DFT results

SrHCl (strontium hydride chloride) in P4/nmm
functional: hybrid DFT (HSE06)
magnetic moment: 0.00 μB/atom

ordered Cd0.75Hg0.25Se in Pm
functional: DFT-PBE
average distance from Se to its 4 nearest neighbors: 2.688 Å

NaLiSb2O4 in Pc
functional: DFT-PBE
mass density: 3.67 g/cm³
energy above the convex hull of competing phases: 26 meV per atom
energy of cohesion: 4.09 eV atom⁻¹

AgPdF6 in P-1
functional: DFT (r2SCAN)
mass density: 5.14 g/cm³
energy above the convex hull of competing phases: 5 meV per atom
energy of cohesion: 2.94 eV atom⁻¹

AuIn2 in Fm-3m
functional: DFT (r2SCAN)
mean density of states in a window of roughly ±0.2 eV centred on EF: 0.328 states/eV per atom
average Fermi velocity: 12.17 10⁵ m/s
ħω_p (directional average): 7.545 eV
(ρλ)_avg over directions: 11.12 10⁻¹⁶ Ω m²

antifluorite lithium sulfide
functional: PBEsol+SOC
directional harmonic mean hole mass ⟨1/mh*⟩⁻¹: 0.698 m0

B1 barium selenide, -1% isotropic strain within the (001) plane
functional: SevenNet-0+D3(BJ) (machine-learned potential)
mean atomic volume: 35.1 Å³/atom
observed: unstrained BaSe (Fm-3m): volume 35.94 Å³/atom (diffraction)

Na2MoSiF6 in Fm-3m
functional: r2SCAN+U
μ_0M_s: 0.00 T

InScN2 in P-4m2
functional: revPBE
incompressibility: 121 GPa

Al3AsSb2 in Cm, neutral Sb vacancy, under -1% of biaxial strain in the (001) plane, 30-atom cell
functional: hybrid DFT (HSE06)
highest spin magnetic moment among all atomic sites: 0.063 μ_B

LiSc2AuSn2 in I-42d
functional: DFT (r2SCAN)
G: 37.9 GPa
E: 97 GPa

Cs3AgAuI5 in Cc
functional: r2SCAN+rVV10
energy above the convex hull of competing phases: 56 meV per atom

tetragonal germanium dioxide
functional: hybrid DFT (HSE06)
calculated Eg (direct): 3.81 eV
observed: band gap 4.68 eV (rutile)

PaBC in Cmcm
functional: DFT-PBEsol
ratio of the resistivity along the least conductive direction to that along the most conductive: 22.71
intrinsic (phonon-limited) resistivity along the easy transport direction at room temperature: 6.85 micro-ohm cm
line resistivity at 8 nm linewidth and 300 K (square cross-section): 14.3 micro-ohm cm
electron mean free time in the Drude model at room temperature: 26.8 fs
plasma frequency (PBEsol): 3.72 eV
Ziman resistivity ρe-ph at T = 77 K: 1.01 micro-ohm cm

Mg3Al6Pb2C5 in P-3m1, spin polarization neglected
functional: r2SCAN+rVV10
ΔEf: -0.16 eV atom⁻¹

Cs4CdZnO4 in I222
functional: DFT (r2SCAN)
ΔEf: -1.30 eV atom⁻¹

Os2TaIn in Fm-3m
functional: DFT (r2SCAN)
G: 136 GPa
E: 349 GPa

NiBeSi in Pnma, no spin
functional: DFT-PBE
incompressibility: 167 GPa

Li3HgN in Pm-3m
functional: DFT (r2SCAN)
ΔEf: -0.34 eV atom⁻¹

Cu2TiAl in P4/mmm, spin polarization neglected
functional: DFT (r2SCAN)
mass density: 6.25 g/cm³
energy of cohesion: 4.32 eV atom⁻¹
Fermi-level density of states: 0.42 per eV per atom

ordered Hf0.75Ti0.25C in Pm-3m
functional: DFT (r2SCAN)
mean density of states in a window of roughly ±0.4 eV centred on EF: 0.128 states/eV per atom

Rb2PbBr6 in Fm-3m
functional: r2SCAN+rVV10
calculated E_gap: 0.36 eV

Mo2OsB2 in P4/mbm
functional: DFT-PBE
mass density: 11.94 g/cm³
energy above the convex hull of competing phases: 155 meV per atom
energy of cohesion: 6.96 eV atom⁻¹
Fermi-level density of states: 0.52 per eV per atom

FeB-type TiSi in Pnma
functional: DFT-PBEsol
mean atomic volume: 14.5 Å³/atom